Computed values

| crystal | space group | system | method | remark | result | experimental value |
|---|---|---|---|---|---|---|
| Cs1 Ge1 Pt1 Rb1 | No. 11 | (110) face | r2SCAN+rVV10 | - | surface energy 0.28 J/m^2 | - |
| Ba1 Hf2 O6 Sn1 | No. 8 | - | r2SCAN+rVV10 | - | ρ 8.18 g/cm³; cohesive energy Ec 6.83 eV/atom | - |
| As1 Fe1 Se1 | No. 198 | - | DFT (r2SCAN) | - | ρ 6.94 g/cm³; cohesive energy Ec 3.52 eV/atom | As1 Fe1 Se1 (arsenopyrite type, P21/c): density 7.24 g/cm³ (298 K, X-ray density) |
| H6 Se1 Si2 | No. 102 | - | r2SCAN+D4 | - | ρ 1.59 g/cm³; signed distance to the hull of all other phases (positive above) 14 meV per atom | - |
| HfZrAsI2 | P3m1 | - | optB86b-vdW | - | net magnetic moment μ 0.00 μB per atom | - |
| Eu3Ga4Si2 | P-62m | - | DFT (r2SCAN) | - | net magnetic moment μ 0.78 μB per atom | - |
| cadmium tin diphosphide chalcopyrite | - | - | r2SCAN+rVV10 | - | E_form -0.16 eV/atom | formation enthalpy -89.8 kJ/mol |
| Cu1 Te2 Y1 | No. 156 | - | DFT (r2SCAN) | - | average volume per atom 28.2 Å^3/atom | - |
| delafossite silver cobaltite | No. 166 | - | DFT (PBE) | - | ρ 7.34 g/cm³; signed distance to the hull of all other phases (positive above) -68 meV per atom; cohesive energy Ec 4.22 eV/atom | - |
| Nb1 Sc1 Si2 | No. 31 | (110) face, t_film = 9.8 Å | PET-OMAD-S+D3(BJ) (machine-learned potential) | - | surface energy 2.59 J/m^2 | - |
| hexagonal tantalum diboride | - | +5.4% shear deformation between [1-100] and [0001] | MACE-MPA-0 (machine-learned potential) | without LO-TO splitting | highest optical phonon frequency at Γ 751 cm-1 | - |
| Cl3 Mg3 P1 | No. 221 | - | hybrid DFT (HSE06) | - | calculated minimum vertical gap between the valence and conduction bands 3.34 eV | - |
| lithium fluoride | - | at 3 gigapascals | GW (G₀W₀@PBEsol) | - | calculated minimum direct band gap 13.86 eV | LiF (Fm-3m) at ambient pressure: band gap 14.2 eV |
| Pt1 Ru3 | No. 187 | cell parameters taken from Ru3Cu | DFT (PBE) | - | density of states N(E) averaged over approximately EF ± 0.2 eV 0.754 states/eV per atom; mean Fermi speed 5.274 10⁵ m/s | - |
| Cu2 Li1 Sb2 Y1 | No. 164 | - | DFT (r2SCAN) | - | E_form -0.62 eV/atom | - |
| manganese(II) carbodiimide | No. 43 | - | hybrid DFT (HSE06) | - | average volume per atom 14.8 Å^3/atom | - |